{"compound": "AlCl6NS2", "space_group": "P21/m", "method": "r²SCAN+rVV10", "occupation n_3p per Cl atom": 5.3, "VBM-referenced center of mass of the occupied Cl 3p partial DOS [eV]": -1.61}
{"compound": "CsMgH3", "space_group": "Pmmn", "method": "r2SCAN", "occupation n_5p per Cs atom": 6.0, "VBM-referenced center of mass of the occupied Cs 5p partial DOS [eV]": -7.86, "occupation n_1s per H atom": 1.7, "VBM-referenced center of mass of the occupied H 1s partial DOS [eV]": -1.69}
{"compound": "AlRu2Zr", "space_group": "P4/mmm", "method": "r2SCAN", "average Bader volume of Ru [Å3]": 21.0, "average Bader volume of Zr [Å3]": 11.9, "average Bader volume of Al [Å3]": 7.1}
{"compound": "Ag6CaSr", "space_group": "Pmm2", "method": "r2SCAN", "elastic stiffness constant C11 [GPa]": 104, "elastic stiffness constant C12 [GPa]": 41.1, "elastic stiffness constant C13 [GPa]": 33.9, "elastic stiffness constant C22 [GPa]": 40.5, "elastic stiffness constant C23 [GPa]": 29.9, "elastic stiffness constant C33 [GPa]": 44.0}
{"compound": "Ba2GeSe4", "space_group": "P21/m", "experiment": "volume 30.72 Å³/atom (diffraction)", "method": "r2SCAN", "volume per atom [Å3/atom]": 31.6}
{"compound": "Bi4Sc3Zr", "space_group": "Cmmm", "method": "r²SCAN+rVV10", "interband part of Im ε(ω) at a photon energy of 3 eV": 17, "interband part of Im ε(ω) at a photon energy of 5 eV": 8.5}
{"compound": "HfIr4Y3", "space_group": "P4/mmm", "method": "r2SCAN", "reflectivity for light of wavelength 450 nm [%]": 36, "reflectivity for light of wavelength 550 nm [%]": 47, "reflectivity for light of wavelength 633 nm [%]": 59, "reflectivity for light of wavelength 650 nm [%]": 60}
{"compound": "N6TbTi4", "space_group": "C2/m", "method": "r2SCAN", "E_form [eV atom⁻¹]": -1.75}
{"compound": "Fe4InNb", "space_group": "F-43m", "method": "HSE06", "theoretical energy gap [eV]": 0.00}
{"compound": "Co-Ta-C-Mo metallic glass (11 at.% Ta, 6 at.% C and 5 at.% Mo, balance Co)", "method": "r2SCAN", "remark": "a learned potential made the glass", "harmonic phonon specific heat at 100 K [J/(g K)]": 0.194, "harmonic phonon specific heat at 150 K [J/(g K)]": 0.256, "harmonic phonon specific heat at 200 K [J/(g K)]": 0.289, "harmonic phonon specific heat at 250 K [J/(g K)]": 0.307, "harmonic phonon specific heat at 300 K [J/(g K)]": 0.318, "harmonic phonon specific heat at 400 K [J/(g K)]": 0.331}
{"compound": "tetragonal perovskite barium metatitanate", "system": "point defect Co_Ti", "method": "r²SCAN with HSE06 band edges", "remark": "By its imaginary polar vibration the perfect crystal would distort at 0 K, and these numbers are for the undistorted form", "no. of unpaired e⁻ (charge +2)": 3, "no. of unpaired e⁻ (charge -1)": 4, "no. of unpaired e⁻ (charge -2)": 3, "no. of unpaired e⁻ (charge -3)": 2}
{"compound": "AlNbPd2", "space_group": "P4/mmm", "method": "r2SCAN", "shear modulus G [GPa]": 76.8, "Young modulus [GPa]": 203, "Poisson ratio": 0.32, "ρ_calc [g/cm^3]": 9.15, "incompressibility K [GPa]": 191, "universal anisotropy index A^U": 0.79}
{"compound": "As4CdIn2Si(110) surface", "space_group": "I-42m", "system": "terminated by CdSiAs2 over As, from the bulk band edges", "method": "r²SCAN+rVV10", "surface ionisation energy [eV]": 5.33}
{"compound": "a-C-H-Si-O (19 at.% H, 19 at.% Si and 9 at.% O, balance C, mass density 2.348 g cm⁻³)", "method": "r²SCAN+rVV10", "remark": "a learned potential made the glass; this method failed its lab check; its conductivities tend to be low", "thermal conductivity (Allen-Feldman, 300 K) [W/mK]": 1.00, "thermal diffusivity at 300 K [mm²/s]": 0.525}
{"compound": "Nb5C2", "space_group": "C2/c", "method": "r2SCAN", "occupation n_4d per Nb atom": 4.0, "Nb 4d-band center vs. EF (occupied states) [eV]": -2.26, "occupation n_2p per C atom": 3.2, "C 2p-band center vs. EF (occupied states) [eV]": -3.98}
{"compound": "Imm2 Cu2SnTe3(121) on Pnma Mg2SiO4(100)", "method": "r²SCAN+rVV10", "remark": "this method failed a lab check: work of separation", "interfacial work of separation [J m-2]": 0.71}
{"compound": "Br4SbTl", "space_group": "C2/c", "system": "121Sb Mössbauer spectrum", "method": "r²SCAN+rVV10", "Sb isomer shift relative to InSb [mm/s]": -6.61, "quadrupole coupling eQV_zz at the Sb site [mm/s]": 6.87, "principal EFG component Vzz at the Sb site [×10²¹ V/m²]": -15.7, "EFG asymmetry (Sb)": 0.24}
{"compound": "CIrLaN", "space_group": "P4/nmm", "method": "r2SCAN", "principal EFG component Vzz at the La site [×10²¹ V/m²]": -8.45, "EFG asymmetry (La)": 0.00, "La NQCC (absolute value) [MHz]": 42.1, "highest zero-field quadrupole resonance frequency of the La nuclei [MHz]": 9.02, "EFG asymmetry (C)": 0.00}
{"compound": "FeAl(BO3)2", "space_group": "R-3", "method": "r²SCAN+U", "magnetization M [Bohr magnetons per atom]": 0.00}
{"compound": "LiTi", "space_group": "P4/nmm", "method": "HSE06", "volume per atom [Å3/atom]": 18.9}
{"compound": "MgMnS4Zn2", "space_group": "I-42m", "method": "r2SCAN", "E_form [eV atom⁻¹]": -1.16}
{"compound": "cubic HfMo2(100)/orthorhombic Y3TaO7(010) interface", "method": "r²SCAN+rVV10", "d_min (film–substrate) [angstrom]": 2.02, "interface dipole Δ [eV]": 1.27}
{"compound": "Mg2N4SiSn", "space_group": "I-42m", "method": "TASK", "theoretical direct–fundamental bandgap difference (TASK) [eV]": 0.57}
{"compound": "Al2BaSi2", "space_group": "Cmcm", "method": "r2SCAN", "average Bader volume of Ba [Å3]": 27.3, "average Bader volume of Al [Å3]": 15.4, "average Bader volume of Si [Å3]": 30.8}
{"compound": "Pa6C5H", "space_group": "C2/m", "method": "r2SCAN", "lightness in the CIE L*a*b* color space": 76, "CIELAB a* (+ red, − green)": -1, "CIELAB yellow-blue coordinate b*": 3, "CIE 1976 a,b chroma": 3}
{"compound": "Ba3Lu4O9", "space_group": "R32", "method": "r2SCAN", "constant-volume specific heat capacity at 298 K [J/(g K)]": 0.272}
{"compound": "Rb2NaAlH6", "space_group": "Fm-3m", "method": "PBEsol", "Hill-averaged Poisson ratio": 0.183, "isotropic aggregate VP [km/s]": 4.618, "polycrystalline shear wave velocity [km/s]": 2.877, "Debye temperature from elastic wave velocities [K]": 393.3}
{"compound": "Ba2Si3SnZn4", "space_group": "P4mm", "method": "r2SCAN", "occupation n_5p per Sn atom": 3.8, "Sn 5p-band center vs. EF (occupied states) [eV]": -2.80, "occupation n_3p per Si atom": 3.8, "Si 3p-band center vs. EF (occupied states) [eV]": -2.97}
{"compound": "Ba2Sb(110) surface", "space_group": "I4/mmm", "method": "r²SCAN+rVV10", "specific surface energy [J m-2]": 0.59}
{"compound": "MoTa2W3", "space_group": "Cmm2", "method": "EAM (force field)", "B0 [GPa]": 259}
{"compound": "KPS4Yb", "space_group": "Pnma", "method": "r²SCAN+rVV10", "mean Bader charge on potassium atoms [e]": 0.85, "mean Bader charge on ytterbium atoms [e]": 1.58, "mean Bader charge on phosphorus atoms [e]": 1.53, "mean Bader charge on sulfur atoms [e]": -0.99}
{"compound": "Ru2ScSi2", "space_group": "I4/mmm", "method": "r2SCAN", "volume per atom [Å3/atom]": 15.7}